Computed values

Calculations on a 2D slab of rhombohedral antimony tritelluride (N = 2 layers) with r²SCAN+D3(BJ) yield a cleavage energy of 0.3 J/m^2.
With PBEsol, we obtain for Y<sub>3</sub>Ag<sub>2</sub>Ir intermetallic in P-3m1 a B<sub>0</sub> of 96 GPa.
Calculations on smithsonite (ZnCO3) in R-3c (at 10 GPa) with PET-OMAD-S (machine-learned potential) yield a c<sub>44</sub> of 58.04 GPa, a ν<sub>H</sub> of 0.331, a longitudinal wave velocity of the polycrystalline aggregate of 7.491 km s⁻¹, a polycrystalline transverse sound velocity of 3.763 km s⁻¹ and a θ<sub>D</sub> from elastic constants of 610.6 K.
Calculations on diamond (C) doped with beryllium to 10^17.3 cm⁻³ at a growth temperature of 850 °C with VASP (PBEsol with hybrid band edges) yield a supersaturation (μ − μ<sub>sat</sub>) of 3.43 eV.
With PBE, we obtain for wurtzite boron monophosphide (under biaxial strain of +2% in the (0001) plane) an atomic volume of 12 A^3/atom. In experiments on unstrained BP (F-43m), the volume is 11.68 Å³/atom (diffraction).
With r²SCAN+rVV10, we obtain for the potassium strontium phosphide KSrP in P6<sub>3</sub>/mmc a formation energy from the elements of -0.9 eV/atom.
With r²SCAN+U, we obtain for CuCoF6 in C2 a magnetic moment of 0.2 Bohr magnetons per atom.
Calculations on CaCdC2O6 in R-3 with PBEsol yield a mass per unit volume of 3.831 g/cm³, a ⟨d<sub>NN</sub>⟩ of 1.498 angstrom, a unit cell dimension a of 4.977 angstrom, a cell length c of 16.52 angstrom, an average nearest-neighbor distance around Ca (CN = 6) of 2.339 angstrom and an average nearest-neighbor distance around Cd (CN = 6) of 2.305 angstrom.
Calculations on NaLaO<sub>3</sub>H<sub>2</sub> in P-1 with HSE06 yield a formation energy from the elements of -2.1 eV/atom.
With r²SCAN+rVV10, we obtain for the thallium mercury oxide Tl<sub>4</sub>Hg<sub>3</sub>O<sub>4</sub> in P2/m a mass per unit volume of 10.03 g/cm³, a formation energy ΔE<sub>cp</sub> relative to the most competing phases of 19 meV per atom and a cohesive energy of 2.66 eV/atom.
Calculations on Bi4Sb2Te9 in C2/m with PET-OMat-S+D3(BJ) (machine-learned potential) (remark: without LO-TO splitting) yield a highest-frequency Γ mode without LO–TO splitting of 152 cm⁻¹.
With r²SCAN+rVV10, we obtain for ThAsS in P4/nmm a width of the photon-energy interval showing hyperbolic behaviour of 1.05 eV, a C* of 12, a perceptual lightness L* of 64, an a* value of 11, a b* of 5 and a minimum plasma energy over polarizations of 1.52 eV.
With PBE0, we obtain for potassium tetrafluoroiodate(III) in C2/m an atomic volume of 21 A^3/atom.
With r2SCAN, we obtain for NaSiBO<sub>4</sub> in Pna2<sub>1</sub> (NM calculation) an atomic volume of 11 A^3/atom. In the lab, NaSiBO4 (P63) shows a volume of 10.25 Å³/atom (diffraction).
With rev-vdW-DF2, we obtain for a 2D slab of orthorhombic germanium(II) sulfide (N = 2 layers) a cleavage energy of 0.5 J/m^2.
Calculations on the tantalum iron phosphide Ta<sub>4</sub>FeP in I422 with r2SCAN yield a mass per unit volume of 14.39 g/cm³, a cohesive energy of 7.15 eV/atom and a total DOS at the Fermi energy of 0.37 per eV per atom. As measured, Ta4FeP (Nb4CoSi type, P4/mcc) has a density of 14.45 g/cm³ (X-ray density, X-ray diffraction).